Computed values

Compound	Symmetry	Case	Theory	Average volume per atom [Å^3/atom]	experiment
triclinic FrS3	P-1	-	r²SCAN+rVV10	31.4	-
rhombohedral Pb4KCs3O6	R3	-	r²SCAN+rVV10	25.0	-
orthorhombic ordered Ta0.5Nb0.5W	Pmmm	-	SG4	16.5	-
GdPt	Pnma	-	GGA-PBE	22.9	volume = 22.25 Å³/atom (diffraction)
BaHfTa2O8	P-3m1	-	vdW-DF-C09	17.9	-
AgHgUBr6	P-31c	-	r²SCAN+rVV10	30.8	-
cubic RhKCs2F6	Fm-3m	-	MS2	18.9	-
triclinic C6H2Al2Cl2O4	P-1	-	HSE06+D3	12.9	-
tetragonal Cu2Zr8AsP	P4/m	-	GGA-PBEsol	18.6	-
Sr2Pt6SiAs	R-3m	-	r²SCAN	20.5	-
wurtzite CdS	P63mc	+2% uniaxial strain along [0001]	r²SCAN+D3(BJ)	25.1	unstrained CdS (P63mc): volume = 25.12 Å³/atom (diffraction)
tetragonal perovskite SZO	-	-	GGA-PBEsol	13.7	SrZrO3 (Pnma): volume = 13.79 Å³/atom (diffraction)
monoclinic LaAgTlCl5	C2/c	-	r²SCAN+rVV10	29.9	-
monoclinic TiLiF5	C2/c	-	r²SCAN	13.0	-
rhombohedral tellurium disulfide	R-3m	+2.4% uniaxial strain along [11-20]	rev-vdW-DF2	25.1	-
rhombohedral Al2Mg6Sr	R-3m	-	r²SCAN+rVV10	25.6	-